First-principles data

[r²SCAN] titanium cobalt boride (Ti2Co6B) [Fm-3m]: nearest-neighbour Co–B distance = 1.91 Å, nearest-neighbour Ti–Co distance = 2.58 Å
[r²SCAN] V-Pd-Pt compound VPd3Pt4 [C2/m]: absolute value of the spin moment μ_S at the V site (SOC included) = 0.70 Bohr magnetons
[r2SCAN+rVV10 shifted to the HSE06 gap] cesium rubidium zirconium chloride (CsRb2ZrCl8) [P2/m]: n_a(589 nm) = 1.38, refractive index n along [010] at λ = 589 nm = 1.76, refractive index at 589 nm normal to the ab plane = 1.76
[PBEsol] AlIn5P4Sb2 [P3m1], arsenic-on-antimony substitution (site 1 of 2), 1/6 substitution: substitutional energy = -0.55 eV
[r²SCAN] BaMgGe [P213]: volume = 32.0 Å³ per atom; vs observed: BaMgGe (P4/nmm): volume = 28.42 Å³/atom (diffraction)
[r²SCAN] magnesium palladium silicide (Mg5Pd10Si16) [F-43m]: total magnetic moment per atom = 0.00 μ_B/atom
[r2SCAN+rVV10] GaS/WTeSe van der Waals heterostructure: binding energy between the layers = 14.9 meV Å⁻², vdW gap width = 3.51 Å, interlayer dipole step = -0.0443 eV
[HSE06] Ru-Al compound Ru2Al3 [I4/mmm], +2% [100] uniaxial strain, lateral dimensions fixed: lowest optical-branch frequency at the BZ center (negative for an imaginary mode) = 143.4 cm⁻¹